Computed values

[DFT-HSE06] columbite magnesium niobate: theoretical band gap = 5.2 eV [lab value: optical gap = 4.2 eV (single crystal, 15 K, optical absorption edge)]
[DFT-HSE06] Tl3Pu2SbSe6 (space group C2/m): theoretical band gap = 1.3 eV
[DFT-HSE06] CsYbP2O7 (space group P21/c): theoretical band gap = 5.0 eV
[DFT-HSE06] Ga6AlP6As (space group R3m), external pressure of 1 GPa: theoretical band gap = 2.0 eV
[DFT-HSE06] Zn8TeSe7 (space group F-43m): theoretical band gap = 2.1 eV
[DFT (LDA)] La4AlSbSe2 (space group P2/m): theoretical band gap = 0.0 eV
[DFT-HSE06] Rb2Sn2O3 (space group R-3m): theoretical band gap = 1.6 eV
[r2SCAN+rVV10] RuIrSbTeS2 (space group P21): theoretical band gap = 0.9 eV
[DFT-HSE06] ordered Mg0.5Hg0.5O (space group C2/c): theoretical band gap = 3.4 eV
[DFT-HSE06] In2Ga3N5 (space group I-4m2): theoretical band gap = 1.6 eV [lab value: In2Ga3N5 (alloy, P63mc): band gap = 2.05 eV (film, optical transmission)]
[DFT-HSE06] IrSBr (space group Pmmn): theoretical band gap = 1.1 eV
[DFT-r2SCAN] Nb2Cr3C4 (space group R-3m): theoretical band gap = 0.0 eV